DFT results

HSE06 predicts that pyrochlore dysprosium ruthenate (remark: 4f levels left out) has a calculated minimum direct band gap of 1.77 eV.

r2SCAN+U gives CoLiCs₂O₄ (Fddd) a calculated minimum direct band gap of 1.19 eV.

HSE06 gives alpha-samarium(III) molybdate (remark: 4f levels left out) a calculated minimum direct band gap of 4.81 eV.

HSE06 gives PmBr₂F (R3m) (remark: 4f levels left out) a calculated minimum direct band gap of 4.94 eV.

HSE06 predicts that IrSr₂O₅ (Pnma) has a calculated minimum direct band gap of 2.01 eV.

HSE06 predicts that Ca3FeCl8 (C222) has a calculated minimum direct band gap of 4.04 eV.

HSE06 gives SnLiKAs₂ (C2/m) a calculated minimum direct band gap of 0.64 eV, a calculated band gap in the presence of spin-orbit coupling of 0.59 eV and a calculated min. direct gap (incl. SOC) of 0.59 eV.

r2SCAN+rVV10 gives PuBi₂Tl₃Se₆ (C2/m) a calculated minimum direct band gap of 0.81 eV and a calculated band gap in the presence of spin-orbit coupling of 0.19 eV.

HSE06 predicts that olivine-type dicalcium germanate has a calculated minimum direct band gap of 5.56 eV and a calculated band gap in the presence of spin-orbit coupling of 5.46 eV.

HSE06 gives RhKRb₂F₆ (Fm3̄m) a calculated minimum direct band gap of 4.72 eV, a calculated band gap in the presence of spin-orbit coupling of 4.61 eV and a calculated min. direct gap (incl. SOC) of 4.61 eV.

HSE06 predicts that cadmium hafnate (Pnma) has a calculated minimum direct band gap of 4.06 eV, a calculated band gap in the presence of spin-orbit coupling of 4.04 eV and a calculated min. direct gap (incl. SOC) of 4.04 eV.

HSE06 predicts that MoSnKF₆ (P3) has a calculated minimum direct band gap of 4.14 eV.

HSE06 predicts that La₂H₄Po (R3̄m) has a calculated minimum direct band gap of 2.43 eV, a calculated band gap in the presence of spin-orbit coupling of 1.55 eV and a calculated min. direct gap (incl. SOC) of 1.75 eV.

HSE06 predicts that Ag4CuCl5 (R3m) has a calculated minimum direct band gap of 1.83 eV and a calculated band gap in the presence of spin-orbit coupling of 1.78 eV.

r2SCAN+rVV10 gives Cd(C4H3N2Cl)2(SCN)2 (P-1) a calculated minimum direct band gap of 2.62 eV.

Experiment gives MgSe (F-43m) a band gap of 4.05 eV (zinc blende, 300 K). HSE06 predicts that B3 magnesium selenide has a calculated minimum direct band gap of 3.67 eV, a calculated band gap in the presence of spin-orbit coupling of 3.53 eV and a calculated min. direct gap (incl. SOC) of 3.53 eV.

HSE06 predicts that BaCu₄TiO₁₇P₄ (P4/nmm) has a calculated minimum direct band gap of 4.17 eV.

When LaGaO3 (Pnma) is measured, the band gap is 4.4 eV. GW (G₀W₀@r2SCAN) gives rhombohedral LaGaO3 (R-3c) a calculated minimum direct band gap of 6.02 eV, a spectral weight of the quasiparticle peak at the VBM of 0.78, a QP renormalization factor Z_CBM of 0.83, a calculated band gap in the presence of spin-orbit coupling of 5.91 eV and a calculated min. direct gap (incl. SOC) of 6.01 eV.

HSE06 predicts that Bi6O5F8 (P1) has a calculated minimum direct band gap of 4.24 eV, a calculated band gap in the presence of spin-orbit coupling of 3.61 eV and a calculated min. direct gap (incl. SOC) of 3.69 eV.

In experiments on LaPO4 (P21/c), the band gap is 8.7 eV and the optical gap is 8.0 eV (host exciton creation energy near 10 K). HSE06 predicts that lanthanum orthophosphate (Pnma) has a calculated minimum direct band gap of 6.70 eV and a calculated band gap in the presence of spin-orbit coupling of 6.69 eV.

HSE06 gives MnGaAs₂O₈ (I4̄) a calculated minimum direct band gap of 3.63 eV, a calculated density of 3.41 g/cc and an energy relative to competing phases of 49 meV/atom.

r2SCAN predicts that PdAsO4 (C2/c) has a calculated minimum direct band gap of 0.30 eV.

HSE06 gives C₁₀H₂₀Cl₂CuN₄O₁₀ (P1̄) a calculated minimum direct band gap of 3.68 eV.

HSE06 predicts that Rb3PaU2As6 (C2/m) has a calculated minimum direct band gap of 1.42 eV.

r2SCAN gives Pd₂KS₃ (R3̄m) a calculated minimum direct band gap of 1.16 eV.

HSE06 gives YLa₃Te₆ (P2₁/c) a calculated minimum direct band gap of 2.00 eV, a calculated band gap in the presence of spin-orbit coupling of 1.45 eV and a calculated min. direct gap (incl. SOC) of 1.75 eV.

HSE06 gives CmBS₃ (Pna2₁) a calculated minimum direct band gap of 3.34 eV and a calculated band gap in the presence of spin-orbit coupling of 3.19 eV.

r2SCAN predicts that Ga₂BeO₄ (I4̄2d) has a calculated minimum direct band gap of 3.59 eV.

HSE06 predicts that Ba4GeSiS8 (Pmc21) has a calculated minimum direct band gap of 3.57 eV.

Measurements on BaSi2 (Pnma) find a smallest direct gap of 1.39 eV (film, 500 nm, 295 K, direct absorption edge from photocurrent spectrum). HSE06 predicts that barium silicide (P4₃32) has a calculated minimum direct band gap of 0.36 eV.

r2SCAN gives potassium perchromate (I4̄2m) a calculated minimum direct band gap of 2.53 eV.

HSE06 predicts that CrSc₃O₆ (R3̄) has a calculated minimum direct band gap of 4.79 eV.